Calculations on ZrRu3C in Pm-3m with r2SCAN meta-GGA yield a vibrational entropy (50 K) of 6.5 J/(mol K), a vibrational entropy (100 K) of 34.5 J/(mol K), a vibrational entropy (200 K) of 89.5 J/(mol K), a vibrational entropy (298 K) of 129.5 J/(mol K), a vibrational entropy (600 K) of 209.0 J/(mol K) and a vibrational entropy (1000 K) of 271.0 J/(mol K).
With PBEsol, quasi-harmonic to first order, at constant pressure, with the electrons' part, if any, we obtain for Rb2Ba2Mg7Ga4F24 in Fd-3m a heat capacity at constant pressure at 300 K by PBEsol of 889 J/(mol K).
Measurements on CoSi (P213) find a Sommerfeld coefficient of 1 mJ/(mol K²) (at a low temperature, from the heat capacity, on a single crystal). With PBEsol+DMFT, we obtain for cobalt monosilicide (CoSi) in Immm an electronic heat capacity coefficient γ of 4.020 mJ/(mol K²).
With r²SCAN+rVV10, we obtain for amorphous Si30Ge19S37Te14 (remark: a learned potential made the glass) a vibrational entropy at 300 K of 3.66 k_B per atom and a zero-point energy of 44.7 meV/atom.
Calculations on lanthanum tetraphosphate (La2P4O13) in C2/c with r2SCAN meta-GGA yield an isochoric heat capacity (50 K) of 59 J/(mol K), an isochoric heat capacity (100 K) of 137 J/(mol K), an isochoric heat capacity (200 K) of 241 J/(mol K), an isochoric heat capacity (298 K) of 308 J/(mol K), an isochoric heat capacity (600 K) of 405 J/(mol K) and an isochoric heat capacity (1000 K) of 445 J/(mol K).
Calculations on In3Al5O12 in Ia-3d with r²SCAN, harmonic yield a ratio of the lowest phonon gap's upper edge to its lower (1 if there is no gap) by r2SCAN of 1.09, a zero-point energy by r2SCAN of 79.3 meV per atom and a vibrational entropy at 298 K by r2SCAN of 316 J/(mol K).
With r2SCAN meta-GGA, we obtain for Nb2MnPt3 intermetallic in Cmmm an energy above hull of 106 meV/atom, a cohesive energy of 6.14 eV/atom, a states at Fermi level of 0.58 per eV per atom, an unenhanced Sommerfeld coefficient of 8.28 mJ/(mol K²), a density of 14.6 g/cm³ and a formation energy with spin-orbit coupling of -0.612 eV/atom.
With r2SCAN meta-GGA, we obtain for potassium tetrafluoroindate (KInF4) in Pnma a vibrational entropy (50 K) of 19.8 J/(mol K), a vibrational entropy (100 K) of 60.6 J/(mol K), a vibrational entropy (200 K) of 129.6 J/(mol K), a vibrational entropy (298 K) of 179.4 J/(mol K), a vibrational entropy (600 K) of 277.2 J/(mol K) and a vibrational entropy (1000 K) of 351.6 J/(mol K).
Calculations on Ni5ZnAl2 in I4/mmm with r2SCAN meta-GGA yield an energy above hull of 54 meV/atom, a cohesive energy of 4.39 eV/atom, a states at Fermi level of 0.54 per eV per atom, an unenhanced Sommerfeld coefficient of 10.16 mJ/(mol K²) and a density of 7.57 g/cm³.
With r2SCAN meta-GGA, we obtain for CaYAg6 intermetallic in Pm-3 an energy above hull of 68 meV/atom, a cohesive energy of 3.11 eV/atom, a states at Fermi level of 0.59 per eV per atom, an unenhanced Sommerfeld coefficient of 11.04 mJ/(mol K²) and a density of 7.96 g/cm³.
Calculations on the strontium neptunium oxide Sr2Np2O7 in P21/m with r2SCAN meta-GGA yield a vibrational entropy (50 K) of 23 J/(mol K), a vibrational entropy (100 K) of 78 J/(mol K), a vibrational entropy (200 K) of 185 J/(mol K), a vibrational entropy (298 K) of 270 J/(mol K), a vibrational entropy (600 K) of 442 J/(mol K) and a vibrational entropy (1000 K) of 578 J/(mol K).
With r²SCAN+U+rVV10, we obtain for the sodium lead manganese chloride NaPb2MnCl8 in P2/m an energy above hull of 68 meV/atom, a states at Fermi level of 0.20 per eV per atom, an unenhanced Sommerfeld coefficient of 5.6 mJ/(mol K²), a density of 3.96 g/cm³ and a formation energy with spin-orbit coupling of -1.343 eV/atom.